Computed values

Within r²SCAN, the In-on-Al or In-on-Ga substitutional defect at the interface of Al0.5Ga0.5As on (001) GaAs (1.56·10¹⁴ at./cm²) is found to have a dopant energy at the interface relative to that in bulk GaAs of -0.05 eV, a dopant energy at the interface relative to that in bulk Al0.5Ga0.5As of 0.02 eV, a site-energy difference ΔE (Al0.5Ga0.5As interior − GaAs interior) of -0.07 eV and a shift in band alignment of Al0.5Ga0.5As with respect to GaAs of 0.00 eV.
Within r2SCAN+rVV10, tetragonal CuAl2 (211)/CaFe2O4-type SrIn2O4 (100) is found to have a shortest nearest-neighbour distance across the interface of 1.77 angstrom and an interface dipole of 0.30 eV.
Within r2SCAN+rVV10, the (0001) surface of MnS [P-3m1] is found to have a surface energy γ of 0.35 J/m².
Within SevenNet-0 (machine-learned potential), the (10-10) Mn2Rh3Sb surface [P-3m1, no. 164] (film thickness 11.3 Å) is found to have a surface energy γ of 1.60 J/m².
LaHf2Sn [Cmcm] was studied in r²SCAN, where its N(E_F) including spin-orbit coupling equals 0.54 per eV per atom.
vaterite CaCO3 (Cc model) was studied in r²SCAN, where its r2SCAN-calculated ε_inf equals 2.61. Experimentally, CaCO3 (R-3c) has an electronic permittivity of 2.63 (in the basal plane, infrared reflectance).
Within r2SCAN+rVV10, the (011) Sc2TeS2 surface [Immm, no. 71] (top layer S, then Sc, from the bulk band edges) is found to have a surface EA of 4.57 eV.
ZnGa3Al [P-1, no. 2] was studied in r²SCAN, where its shear modulus equals 20.6 GPa, its Young's modulus equals 55.9 GPa, its ν equals 0.36, its ρ equals 5.83 g/cc, its bulk modulus equals 61.8 GPa and its universal elastic anisotropy index equals 1.4.
Within MACE-MPA-0 (machine-learned potential), ScNiCr2O6 [R3, no. 146] (uniaxial [11-20] strain of -3.6%, laterally clamped) is found to have a strain energy E_s of 14.11 meV per atom and a uniaxial stress (tension positive) of -12.46 GPa.
Within HSE, Ba4LaMn3O12 [R-3m, no. 166] is found to have a calculated spin-resolved band gap (one channel) of 3.79 eV.
Within r²SCAN, Pb2Ga4SiO10 [Fdd2, no. 43] is found to have a calculated E_gap of 4.27 eV.
M'-YTaO4 [P2/c, no. 13] was studied in r²SCAN, where its highest infrared-active longitudinal optical mode frequency equals 832 cm^-1.
Within r2SCAN with HSE06 band edges, a missing N atom (VN) in w-BN [P6_3mc, no. 186] (remark: further charges may be stable) is found to have a number of unpaired electrons (q = +3) of 0.00, a number of unpaired electrons (q = +2) of 1, a number of unpaired electrons (q = +1) of 0.00 and a number of unpaired electrons (q = -3) of 0.00.
Within r2SCAN+rVV10, cubic ScAl3 (111)/hexagonal WS2 (0001) (remark: this method failed a lab check: work of separation) is found to have a work of separation W_sep of 0.34 J/m².
Within r²SCAN, LiAc2RuO6 [C2/m, no. 12] is found to have an energy above the convex hull of 0.0 meV per atom, a cohesive energy (E_coh) of 5.92 eV per atom, a ρ of 8.64 g/cc and a formation enthalpy with spin-orbit coupling of -2.715 eV per atom.
Within LAK, Be2Nb [P6/mmm, no. 191] is found to have a formation energy per atom of -0.24 eV per atom. Measurements on Be2Nb (Fd-3m) find a formation enthalpy of -61.09 kJ/mol (298.15 K).
CaNi2O4 [Pbcm, no. 57] was studied in r2SCAN+U, where its formation energy per atom equals -1.65 eV per atom.
MgAg6In2 [P4_2/mnm, no. 136] was studied in r²SCAN, where its Bader partial charge averaged over Mg sites equals 1.56 e, its Bader partial charge averaged over Ag sites equals -0.32 e and its Bader partial charge averaged over In sites equals 0.18 e.
Al substituting for Si (AlSi) in MgSiO3 perovskite was studied in r2SCAN with HSE06 band edges (remark: further charges may be stable), where its acceptor ionization energy (−1/0) equals 1.31 eV and its E_c − ε(−1/0) equals 6.62 eV.
Within r2SCAN shifted to the HSE06 gap, NaBa2CuO4 [P4/mmm, no. 123] is found to have a n(0) of 2.05, a high-frequency relative permittivity of 4.19, an index of refraction at 589 nm of 2.17, a long-wavelength birefringence of 0.245, an optical anisotropy Δn (589 nm) of 0.352 and a photon energy at which the direct absorption coefficient reaches 1 μm⁻¹ of 2.72 eV.
Mg3Ni3MnO8 [R-3m] was studied in r2SCAN+U, where its site magnetic moment (max.) equals 2.66 μB, its volume magnetization μ_0M equals 0.24 T and its ferromagnetic stabilization energy relative to the lowest competing magnetic order equals -10 meV per magnetic atom.
Tl3InTiGeO10 [Pmn2_1, no. 31] was studied in r²SCAN (remark: no self-trapped carrier was found), where its stabilization energy due to electron self-trapping equals 0.00 eV.
Mg2Tl [P-62m, no. 189] was studied in PBEsol+SOC, where its ρ (I ∥ a) at room temperature equals 29 uOhm cm and its resistivity parallel to c at room temperature equals 15 uOhm cm.
Within r²SCAN, Ti2RhPd [P4/mmm, no. 123] is found to have an imaginary dielectric function ε_2 (interband only) at 0.5 eV of 48, an imaginary dielectric function ε_2 (interband only) at 0.75 eV of 34, an imaginary dielectric function ε_2 (interband only) at 1 eV of 44, an imaginary dielectric function ε_2 (interband only) at 1.25 eV of 34, an imaginary dielectric function ε_2 (interband only) at 1.5 eV of 25 and an imaginary dielectric function ε_2 (interband only) at 2 eV of 17.